{"formula": "ZnO2", "sg": "Pa-3", "case": "+3% (001) biaxial strain", "xc": "LDA+U", "volume [A^3/atom]": 8.8}
{"formula": "C14H12N2S4", "sg": "P-1", "xc": "r2SCAN+D3(BJ)", "volume [A^3/atom]": 10.9}
{"formula": "La12Ru2Pt5", "sg": "C2/m", "xc": "r2SCAN", "volume [A^3/atom]": 30.9}
{"formula": "InAl2As2Sb", "sg": "P3m1", "xc": "r2SCAN", "volume [A^3/atom]": 26.8}
{"formula": "Ag6AuSn2", "sg": "C2/c", "xc": "r2SCAN", "volume [A^3/atom]": 19.1}
{"formula": "AuAg2Zn", "sg": "I-4m2", "xc": "PBEsol", "volume [A^3/atom]": 16.0}
{"formula": "Hf2ZnAl3", "sg": "R-3m", "xc": "r2SCAN", "volume [A^3/atom]": 16.8}
{"formula": "Mg3Mn2O7", "sg": "Cmc21", "xc": "r2SCAN+U", "volume [A^3/atom]": 9.4}
{"formula": "Ga4C3", "sg": "R-3m", "xc": "HISS", "volume [A^3/atom]": 12.1}
{"formula": "V2Ru3Ir3", "sg": "R-3m", "xc": "HSE12s", "volume [A^3/atom]": 13.3}
{"formula": "Sc3Rh2Ir", "sg": "P-3m1", "xc": "r2SCAN", "volume [A^3/atom]": 16.6}
{"formula": "C16H10Br2O3", "sg": "P-1", "xc": "r2SCAN+rVV10", "volume [A^3/atom]": 11.8}
{"formula": "Pt", "sg": "R-3m", "measured": "Pt (Fm-3m): volume 15.09 Å³/atom (diffraction)", "xc": "PET-OMat-S (machine-learned potential)", "volume [A^3/atom]": 15.7}
{"formula": "ordered Mg0.5Hg0.5Te", "sg": "I-42d", "case": "at a pressure of 3 GPa", "xc": "r2SCAN+SOC", "volume [A^3/atom]": 32.2}
{"formula": "Sc5Al", "sg": "Cm", "xc": "r2SCAN", "volume [A^3/atom]": 23.1}
{"formula": "HfZr2", "sg": "Cmcm", "xc": "r2SCAN", "volume [A^3/atom]": 23.1}
{"formula": "PbMoF6", "sg": "P312", "case": "under uniaxial strain of +1.5% in the [0001] direction", "xc": "PBEsol", "volume [A^3/atom]": 16.8}
{"formula": "ScMg2Sb", "sg": "P4/mmm", "xc": "r2SCAN", "volume [A^3/atom]": 21.7}
{"formula": "TiPd2Ag4", "sg": "C2/m", "xc": "PBEsol", "volume [A^3/atom]": 15.8}
{"formula": "Np2OF8", "sg": "Immm", "xc": "r2SCAN+rVV10", "volume [A^3/atom]": 17.4}
{"formula": "C12H6CdF2N2O4", "sg": "C2/c", "xc": "r2SCAN+rVV10", "volume [A^3/atom]": 10.3}
{"formula": "HfZr2N4", "sg": "Pnma", "xc": "r2SCAN", "volume [A^3/atom]": 12.0}
{"formula": "Ga2SiO3", "sg": "P-1", "xc": "r2SCAN", "volume [A^3/atom]": 15.1}
{"formula": "Zr6NiGa2", "sg": "P-62m", "xc": "PBEsol", "volume [A^3/atom]": 19.3}
{"formula": "Y3Ir2Cu", "sg": "P4/mmm", "xc": "PBEsol", "volume [A^3/atom]": 19.7}
{"formula": "kesterite Ag2ZnGeS4", "sg": "I-4", "xc": "HISS", "volume [A^3/atom]": 21.5}
{"formula": "Ge5Si4C", "sg": "Imm2", "case": "+1.5% (001) biaxial strain", "xc": "MACE-MPA-0 (machine-learned potential)", "volume [A^3/atom]": 19.8}
{"formula": "TlGa2(BO3)3", "sg": "P-62c", "xc": "r2SCAN+rVV10", "volume [A^3/atom]": 9.5}
{"formula": "VAu2N", "sg": "C2/m", "xc": "r2SCAN", "volume [A^3/atom]": 13.5}
{"formula": "Na2CsNbO4", "sg": "I-42m", "xc": "BLYP+D3(BJ)", "volume [A^3/atom]": 17.6}
{"formula": "Ti11Co4Pd9", "sg": "Cmmm", "xc": "r2SCAN", "volume [A^3/atom]": 14.6}
{"formula": "Ca2InPN4", "sg": "Pmn21", "xc": "MACE-MPA-0 (machine-learned potential)", "volume [A^3/atom]": 14.8}